First-principles data

r2SCAN+D3(BJ) predicts that rhombohedral Mg3BeS2Se2 (R3m) (remark: without LO-TO splitting) has a highest-frequency Γ mode without LO–TO splitting of 610 cm-1.
revPBE+D3 gives rock-salt manganese monoxide (Fm-3m) (remark: D3 may have made this false; without LO-TO splitting) a highest-frequency Γ mode without LO–TO splitting of 169 cm-1. As measured, it has a highest zone-centre phonon of 262.1 cm⁻¹ (rock salt, paramagnetic, 300 K, inelastic neutron scattering).
PET-OMat-S (machine-learned potential) gives VSnS4 (I-4) (remark: without LO-TO splitting) a highest-frequency Γ mode without LO–TO splitting of 437 cm-1.
DFT-PBEsol predicts that tetragonal Ga5As4Sb (I-4m2) (remark: without LO-TO splitting) has a highest-frequency Γ mode without LO–TO splitting of 266 cm-1.
PET-MAD-S 1.6 (machine-learned potential) gives cubic LiTiRhGe (lithium titanium rhodium germanide) (F-43m) (remark: without LO-TO splitting) a highest-frequency Γ mode without LO–TO splitting of 397 cm-1.
DFT-r2SCAN predicts that litidionite (KNaCuSi4O10) (remark: without LO-TO splitting) has a highest-frequency Γ mode without LO–TO splitting of 1147 cm-1.
EAM (force field) predicts that cubic intermetallic ZrFeCo4 (F-43m) (remark: without LO-TO splitting) has a highest-frequency Γ mode without LO–TO splitting of 448 cm-1.
Stillinger-Weber (force field) predicts that rhombohedral zinc sulphide (R3m) (+3% biaxial strain in the (0001) plane) (remark: without LO-TO splitting) has a highest-frequency Γ mode without LO–TO splitting of 461 cm-1. Measurements on unstrained ZnS (F-43m) find a highest zone-centre phonon of 276.9 cm⁻¹ (inelastic neutron scattering at room temperature).